Measured properties

## Be3Fe4Si3SO12 (P-43n, 46 atoms per cell, 306 K, diffraction)
Measured results
cell volume V: 558 Å³, or 12.13 Å³ per atom

## Yb2Ga9Pd3 (P6522, Z = 6, 298 K, diffraction)
Measured results
cell volume V: 1429 Å³, or 17.01 Å³ per atom

## EuRu4Sb12 (filled skutterudite, Im-3, Z = 2)
Measured results
cell volume V: 799.8 Å³, or 23.52 Å³ per atom

## RbHSeO4 (P1, 21 atoms per cell, diffraction)
Measured results
cell volume V: 338.9 Å³, or 16.14 Å³ per atom

## Tl2Ba2Ca3Cu4O12 (Tl2234, I4/mmm, 46 atoms per cell)
Measured results
cell volume V: 623.2 Å³, or 13.55 Å³ per atom

## ScI3O9 (R-3, hexagonal axes, 78 atoms per cell, diffraction)
Measured results
cell volume V: 1145 Å³, or 14.67 Å³ per atom

## Na2UF6 (β2, P321, Z = 1)
Measured results
cell volume V: 114.7 Å³, or 12.74 Å³ per atom

## ScBO3 (G0_1 type, R-3c, hexagonal axes, Z = 6)
Measured results
cell volume V: 300.2 Å³, or 10.01 Å³ per atom

## NdTiNO2 (alloy, Pnma, Z = 4, powder XRD)
Measured results
cell volume V: 239.1 Å³, or 11.95 Å³ per atom

## Co (Fm-3m, 4 atoms per cell, diffraction)
Measured results
cell volume V: 44.52 Å³, or 11.13 Å³ per atom

## YbPb (P4/mmm, 2 atoms per cell, diffraction)
Measured results
cell volume V: 57.44 Å³, or 28.72 Å³ per atom

## Na4PuO5 (I4/m, 20 atoms per cell, 295 K)
Measured results
cell volume V: 261.1 Å³, or 13.06 Å³ per atom

## Cd (hcp, P63/mmc, 2 atoms per cell, 298 K)
Measured results
cell volume V: 43.16 Å³, or 21.58 Å³ per atom

## Co2TiGa (Fm-3m, Z = 4, 298 K)
Measured results
cell volume V: 200 Å³, or 12.50 Å³ per atom

## Al2ErGe2 (Al2CaSi2 type, P-3m1, 5 atoms per cell, X-ray powder Rietveld)
Measured results
cell volume V: 100.8 Å³, or 20.17 Å³ per atom

## Y4CdIr (F-43m, 96 atoms per cell, Guinier powder X-ray diffraction)
Measured results
cell volume V: 2515 Å³, or 26.20 Å³ per atom

## Fe3O4 (inverse spinel, Fd-3m, Z = 8, X-ray diffraction)
Measured results
cell volume V: 586.4 Å³, or 10.47 Å³ per atom

## Nb2P5 (orthorhombic high-pressure phase, quenched, Pnma, 28 atoms per cell, single crystal, 150 K, Pnma setting, single-crystal X-ray diffraction)
Measured results
cell volume V: 442.6 Å³, or 15.81 Å³ per atom

## LiMgP (cubic MgAgAs type (C1b, half-Heusler), F-43m, 12 atoms per cell, 300 K, neutron powder diffraction)
Measured results
cell volume V: 215.8 Å³, or 17.98 Å³ per atom

## C8H8NO2 (P-1, 38 atoms per cell, 296 K, diffraction)
Measured results
cell volume V: 353.9 Å³, or 9.31 Å³ per atom

## TiZn2 (P63/mmc, 12 atoms per cell, diffraction)
Measured results
cell volume V: 182.3 Å³, or 15.19 Å³ per atom

## Si3N4 (P63, 14 atoms per cell, 150 K, diffraction)
Measured results
cell volume V: 145.4 Å³, or 10.39 Å³ per atom

## EuGa4 (tetragonal BaAl4-type, I4/mmm, Z = 2, 90 K, single crystal X-ray diffraction)
Measured results
cell volume V: 205.7 Å³, or 20.57 Å³ per atom

## Tb3Cu4Si4 (Immm, Z = 2, diffraction)
Measured results
cell volume V: 367.8 Å³, or 16.72 Å³ per atom